DFT results

- CaMg2N2 [P-3m1]: r²SCAN, harmonic ratio of the lowest phonon gap's upper edge to its lower (1 if there is no gap) by r2SCAN 1, zero-point energy by r2SCAN 65.2 meV per atom, vibrational entropy at 298 K by r2SCAN 86.0 J/(mol K), harmonic heat capacity at 298 K by r2SCAN 97.0 J/(mol K)
- Cs₂Mg₂(SO₄)₃ [No. 198]: r²SCAN, harmonic ratio of the lowest phonon gap's upper edge to its lower (1 if there is no gap) by r2SCAN 1.17, zero-point energy by r2SCAN 87.4 meV per atom, vibrational entropy at 298 K by r2SCAN 372 J/(mol K)
- SiH₄ [No. 121]: r²SCAN+D4, harmonic ratio of the lowest phonon gap's upper edge to its lower (1 if there is no gap) by r2SCAN 1.32, zero-point energy by r2SCAN 178.1 meV per atom, vibrational entropy at 298 K by r2SCAN 85.0 J/(mol K), harmonic heat capacity at 298 K by r2SCAN 58.0 J/(mol K)
- PdCl₂ [No. 74]: r²SCAN+rVV10, harmonic ratio of the lowest phonon gap's upper edge to its lower (1 if there is no gap) by r2SCAN 1.2, zero-point energy by r2SCAN 35.8 meV per atom, vibrational entropy at 298 K by r2SCAN 99.9 J/(mol K), harmonic heat capacity at 298 K by r2SCAN 68.4 J/(mol K); vs experiment: PdCl2 (orthorhombic, Pnnm): standard entropy 24.8 cal/(mol K) (298 K); PdCl2 (phase not stated): heat capacity 75.3 J/(mol K) (298.15 K)
- Cd(OH)₂ [No. 31]: r²SCAN+D4, harmonic ratio of the lowest phonon gap's upper edge to its lower (1 if there is no gap) by r2SCAN 1.23, zero-point energy by r2SCAN 155.1 meV per atom, vibrational entropy at 298 K by r2SCAN 93.0 J/(mol K), harmonic heat capacity at 298 K by r2SCAN 78.5 J/(mol K); vs experiment: Cd(OH)2 (P-3m1): standard entropy 96 J/(mol K) (powder, 298.15 K, National Bureau of Standards Tables value)
- AuThN [P4/nmm]: r²SCAN, harmonic ratio of the lowest phonon gap's upper edge to its lower (1 if there is no gap) by r2SCAN 1.62, zero-point energy by r2SCAN 39.6 meV per atom, vibrational entropy at 298 K by r2SCAN 105.9 J/(mol K)
- pyrochlore Nd₂Zr₂O₇, element: Nd: r²SCAN, harmonic ratio of the lowest phonon gap's upper edge to its lower (1 if there is no gap) by r2SCAN 1.02, zero-point energy by r2SCAN 59.2 meV per atom, vibrational entropy at 298 K by r2SCAN 245 J/(mol K), mean frequency of Nd's vibrations by r2SCAN 119 cm⁻¹, mean force constant of Nd by r2SCAN 179 N/m, root-mean-square displacement of Nd along one axis at 0 K by r2SCAN 0.0363 Å
- YB₆ [No. 221]: r²SCAN, harmonic ratio of the lowest phonon gap's upper edge to its lower (1 if there is no gap) by r2SCAN 1.52, zero-point energy by r2SCAN 113.0 meV per atom, vibrational entropy at 298 K by r2SCAN 99.4 J/(mol K); vs experiment: Y0.142857B0.857143 (alloy, Pm-3m): standard entropy 13.5 J/(mol K) (300 K, relaxation and adiabatic calorimetry)
- Cs₂CeBr₆ [No. 225], element: Cs: r²SCAN+rVV10, harmonic ratio of the lowest phonon gap's upper edge to its lower (1 if there is no gap) by r2SCAN 1.1, zero-point energy by r2SCAN 15.7 meV per atom, vibrational entropy at 298 K by r2SCAN 474.3 J/(mol K), mean frequency of Cs's vibrations by r2SCAN 46 cm⁻¹, mean force constant of Cs by r2SCAN 18 N/m, root-mean-square displacement of Cs along one axis at 0 K by r2SCAN 0.0548 Å
- LiCl·6H₂O [No. 42]: r²SCAN+D3, harmonic ratio of the lowest phonon gap's upper edge to its lower (1 if there is no gap) by r2SCAN 1.31, zero-point energy by r2SCAN 215.5 meV per atom, vibrational entropy at 298 K by r2SCAN 276 J/(mol K), harmonic heat capacity at 298 K by r2SCAN 252 J/(mol K)
- ScIr3B [Pm-3m]: r²SCAN, harmonic ratio of the lowest phonon gap's upper edge to its lower (1 if there is no gap) by r2SCAN 2.54, zero-point energy by r2SCAN 46.5 meV per atom, vibrational entropy at 298 K by r2SCAN 155.0 J/(mol K)
- GaO(OH) [No. 160]: r²SCAN+D4, harmonic ratio of the lowest phonon gap's upper edge to its lower (1 if there is no gap) by r2SCAN 1.04, zero-point energy by r2SCAN 129.6 meV per atom, vibrational entropy at 298 K by r2SCAN 50.0 J/(mol K), harmonic heat capacity at 298 K by r2SCAN 57.6 J/(mol K); vs experiment: GaO(OH) (Pnma): standard entropy 51.6 J/(mol K) (298.15 K, low-temperature heat capacity calorimetry)
- LaZrTaO₆ [No. 150]: r²SCAN, harmonic ratio of the lowest phonon gap's upper edge to its lower (1 if there is no gap) by r2SCAN 1.04, zero-point energy by r2SCAN 63.2 meV per atom, vibrational entropy at 298 K by r2SCAN 194.4 J/(mol K)
- double perovskite Ba₂YSbO₆, element: Y: r²SCAN, harmonic ratio of the lowest phonon gap's upper edge to its lower (1 if there is no gap) by r2SCAN 1.13, zero-point energy by r2SCAN 55.0 meV per atom, vibrational entropy at 298 K by r2SCAN 249 J/(mol K), frequency of the octahedra's tilt (negative if imaginary) by r2SCAN 26 cm⁻¹, mean frequency of Y's vibrations by r2SCAN 212 cm⁻¹, mean force constant of Y by r2SCAN 270 N/m
- VOF₃ [No. 44]: r²SCAN+D4, harmonic ratio of the lowest phonon gap's upper edge to its lower (1 if there is no gap) by r2SCAN 1.12, zero-point energy by r2SCAN 66.6 meV per atom, vibrational entropy at 298 K by r2SCAN 116.5 J/(mol K)
- LiOH [No. 142]: r²SCAN, harmonic ratio of the lowest phonon gap's upper edge to its lower (1 if there is no gap) by r2SCAN 3.82, zero-point energy by r2SCAN 151.0 meV per atom, vibrational entropy at 298 K by r2SCAN 36.6 J/(mol K); vs experiment: LiOH (tetragonal, P4/nmm): standard entropy 42.8 J/(mol K) (298 K)